Ge5SSe3Te (space group R3m), (0001) plane strained biaxially by -0.5% by LDA (remark: doubtful: it relaxed to a cell whose proportions differ from the given one's by over 8%) -> atomic volume 22.1 Å^3/atom
AgZnNbO4 (space group I-4) by MS-B86bl -> atomic volume 17.2 Å^3/atom
Al2PSb (space group Fdd2), ordered I-42d structure by r2SCAN -> atomic volume 24.6 Å^3/atom
PbGaTeO6 (space group P-31c) by r2SCAN -> atomic volume 12.8 Å^3/atom
Ti2Ga (space group P63/mmc) by r2SCAN+D3 -> atomic volume 15.8 Å^3/atom [expt.: volume 16.15 Å³/atom (diffraction)]
MnZrS4 (space group P2/m) by r2SCAN+rVV10 -> atomic volume 20.4 Å^3/atom
Ta7V6 (space group R-3m) by r2SCAN -> atomic volume 16.0 Å^3/atom
NbRh2Cu (space group Fm-3m) by optB86b-vdW -> atomic volume 14.3 Å^3/atom
Ba2CuAuO4 (space group C2/m) by HSE06 -> atomic volume 17.3 Å^3/atom
YLaRu2Sn2 (space group P4mm) by MACE-MPA-0 (machine-learned potential) -> atomic volume 24.5 Å^3/atom
Sr2Rh4SnGe3 (space group P-4m2) by r2SCAN -> atomic volume 19.5 Å^3/atom
Fe8Pt (space group I4/mmm) by r2SCAN -> atomic volume 12.2 Å^3/atom